Computed values

Calculations on Ag4Al3 in Immm (-1% isotropic strain within the (001) plane) with EAM (force field) (remark: doubtful: it relaxed to a cell whose proportions differ from the given one's by over 8%) yield a volume of 16.6 Å³ per atom. With r2SCAN, we obtain for Pd4Pt3Cu2 in C2/m a volume of 14.3 Å³ per atom. Calculations on NdAlSi2 in P-3m1 (+0.8% isotropic strain within the (0001) plane) with HSE06 yield a volume of 20.7 Å³ per atom. With r2SCAN, we obtain for AgCrTeO6 in Cc a volume of 12.0 Å³ per atom. With HSE06, we obtain for Ti2TaWN4 in I4/mmm a volume of 9.8 Å³ per atom. Calculations on CdCN2 in R-3m with PBEsol (remark: doubtful: it relaxed to a cell whose proportions differ from the given one's by over 8%) yield a volume of 13.1 Å³ per atom. As measured, it has a volume of 13.10 Å³/atom (diffraction). Calculations on BaAg2Se2 in P-3m1 with r2SCAN+rVV10 yield a volume of 26.2 Å³ per atom. With r2SCAN, we obtain for BiPO4 in Pmn2_1 a volume of 13.5 Å³ per atom. When BiPO4 (P21/m) is measured, the volume is 13.44 Å³/atom (diffraction). With r2SCAN, we obtain for SrCoRhSi2 in I-4m2 a volume of 17.3 Å³ per atom. With r2SCAN+rVV10, we obtain for In3GeO6 in Ia-3 a volume of 12.4 Å³ per atom. Calculations on CsRbCu2F6 in I422 (at 6 GPa) with PBEsol yield a volume of 13.2 Å³ per atom. With PBEsol, we obtain for Cs4AgI3 in Cmmm (pressure: 8 GPa) a volume of 36.3 Å³ per atom. With HSE06, we obtain for AgAuGeO2 in C2/c a volume of 16.5 Å³ per atom. Calculations on Tl3Pr2AcS6 in C2/m with r2SCAN+rVV10 yield a volume of 29.0 Å³ per atom. Calculations on MnCo3 in P4/mmm with r2SCAN yield a volume of 11.5 Å³ per atom. Calculations on NiAl2 in Fm-3m with vdW-DF yield a volume of 16.0 Å³ per atom. With r2SCAN, we obtain for MgRh2IrGaGe in Pnma a volume of 13.9 Å³ per atom. With r2SCAN+rVV10, we obtain for YTe in P6_3/mmc a volume of 29.3 Å³ per atom. As measured, YTe (Fm-3m) has a volume of 28.30 Å³/atom (diffraction). With PBEsol, we obtain for MgCd3SeTe3 in P3m1 (-1.5% uniaxial strain along [11-20]) a volume of 32.3 Å³ per atom. Calculations on Y27SbN26 in Fm-3m with HSE06 yield a volume of 15.1 Å³ per atom. Calculations on Zn2InMg in P-1 with r2SCAN yield a volume of 18.9 Å³ per atom. Calculations on Mg4ZnSe5 in R3m with r2SCAN+rVV10 yield a volume of 25.3 Å³ per atom. With r2SCAN, we obtain for BePtF6 in R-3 a volume of 10.2 Å³ per atom. With HSE06+D3, we obtain for alpha-BiB3O6 a volume of 11.0 Å³ per atom. As measured, it has a volume of 11.13 Å³/atom (diffraction).